Calculated properties

P2 S6 Tl2 (Immm, no. 71)
functional: r2SCAN
band gap pressure coefficient: -63.8 meV/GPa
calculated change in band gap per unit volumetric strain: 0.96 eV
calculated logarithmic volume derivative of the minimum direct bandgap: 0.92 eV
B: 15.1 GPa

Cs2Ca2P6O18·2H2O (P2_1/c, no. 14)
functional: r2SCAN
band gap pressure coefficient: 101 meV/GPa
calculated change in band gap per unit volumetric strain: -3.22 eV
calculated logarithmic volume derivative of the minimum direct bandgap: -3.45 eV
B: 31.7 GPa

scheelite-type yttrium vanadate
functional: r2SCAN
band gap pressure coefficient: 4.4 meV/GPa
calculated change in band gap per unit volumetric strain: -0.68 eV
calculated logarithmic volume derivative of the minimum direct bandgap: -0.68 eV
B: 155 GPa
lab value: bulk modulus = 138 GPa (powder, high-pressure XRD); YVO4 (I41/amd): pressure slope of the gap = 18.7 meV/GPa (by optical absorption, on a single crystal)

Li1 Mg3 O11 P3 (Pnma, no. 62)
functional: r2SCAN
band gap pressure coefficient: 59.6 meV/GPa
calculated change in band gap per unit volumetric strain: -5.39 eV
calculated logarithmic volume derivative of the minimum direct bandgap: -5.33 eV
B: 90.5 GPa

Mn1 Sn4 Te5 (I4, no. 79)
functional: r2SCAN+rVV10
band gap pressure coefficient: -90.8 meV/GPa
calculated change in band gap per unit volumetric strain: 3.76 eV
calculated logarithmic volume derivative of the minimum direct bandgap: 3.47 eV
log-log slope of magnetic moment versus volume: 0.07
B: 41.4 GPa

Zn2GeTe4 (I-42m)
functional: r2SCAN+rVV10
band gap pressure coefficient: -77.8 meV/GPa
calculated change in band gap per unit volumetric strain: 2.68 eV
B: 34.4 GPa

K2 Mn2 O15 Si4 Zn4 (Imm2, no. 44)
functional: r2SCAN+U
band gap pressure coefficient: 8.7 meV/GPa
calculated change in band gap per unit volumetric strain: -0.91 eV
calculated logarithmic volume derivative of the minimum direct bandgap: -0.88 eV
log-log slope of magnetic moment versus volume: 0.06
B: 105 GPa

C6H14ClNO6 (P2_1, no. 4)
functional: r2SCAN+rVV10
band gap pressure coefficient: -45.3 meV/GPa
calculated change in band gap per unit volumetric strain: 0.65 eV
calculated logarithmic volume derivative of the minimum direct bandgap: 0.55 eV
B: 14.3 GPa